Simulation summary

| formula | symmetry | case | experimental value | method | remark | result |
|---|---|---|---|---|---|---|
| intermetallic Ti2VMo2 | R-3m | - | - | r²SCAN | - | bulk modulus 170 GPa |
| copper vanadium selenide (Cu3VSe4) | P-43m | Cu vacancy defect, at the defect's most favorable μ limit | - | r²SCAN with HSE06 band edges | - | formation energy at the VBM for charge state 0 0.82 eV; formation energy at the VBM for charge state -1 0.99 eV |
| I41/amd Sn(101) on C2/m Nb2Se(100), fit 2 | - | - | - | r²SCAN+rVV10 | - | W_sep 1.42 J m-2; smallest cross-interface atomic separation 2.86 Å; contact potential 0.0737 eV |
| beta-O | R-3m | +1% biaxial strain in the (0001) plane | - | r²SCAN+D3(BJ) | - | computed band-gap energy 2.4 eV |
| rubidium uranium molybdenum oxide RbUMoO6 | Imma | - | - | HSE06 | - | max abs(m) in Mo atomic spheres 0.49 μ_B; max abs(m) in U atomic spheres 0.12 μ_B |
| CsPt2Se3 | R-3m | at 300 K | - | r²SCAN+rVV10 | - | κ_L along a 3.4 W/(m·K); κ_L along b 3.4 W/(m·K); κ_lat (c axis) 0.62 W/(m·K) |
| Ga2AlAsSe3 | P1 | element: Se | - | r²SCAN, harmonic | - | r2SCAN wavenumber of the lowest Γ-point optical phonon (negative when imaginary) 87 cm⁻¹; highest optical phonon frequency at the Gamma point calculated with r2SCAN without LO/TO splitting 373 cm⁻¹; lowest cell-doubling phonon frequency (r2SCAN, negative if imaginary) 49 cm⁻¹; most negative vibrational frequency with the r2SCAN meta-GGA (0 if all frequencies are real) 0 cm⁻¹; maximum phonon energy ħω_max (r²SCAN) 389 cm⁻¹; ⟨ω_ph⟩ (r2SCAN) 179 cm⁻¹ |
| cubic europium(II) titanate | - | - | EuTiO3 (I4/mcm): saturation moment per atom 1.386 μB (powder, in a saturating field, 1.3 K, saturation magnetisation above 1.4 T) | r²SCAN | the magnetic order is undecided | magnetic moment per atom 0.0 μB/atom |
| intermetallic SrCu2Zn | Pmmn | - | - | r²SCAN | - | E_form -0.1 eV atom⁻¹ |
| sodium chromium uranium oxide Na4Cr3UO14 | P-1 | - | - | r²SCAN | - | average Na Bader charge 0.91 e; average Cr Bader charge 2.20 e; average U Bader charge 3.09 e; average O Bader charge -0.95 e |
| amorphous As26Ge28Sb15Se31 | - | - | - | r²SCAN+rVV10 | a learned potential made the glass; its conductivities tend to be high | minimum thermal conductivity κ_min at 300 K from the Cahill model 0.36 W/(m·K); Cahill–Pohl κ_min(T → ∞) 0.36 W/(m·K); longitudinal sound velocity 2.81 km/s; S-wave velocity 1.56 km/s |
| intermetallic Rh3PtGa2 | P-3m1 | - | - | r²SCAN | - | theoretical density 12.67 g/cm³; average nearest-neighbour interatomic distance 2.559 Å; unit cell dimension a 4.280 Å; lattice constant c 5.313 Å; mean distance between the platinum site and the 14 closest atoms 2.800 Å |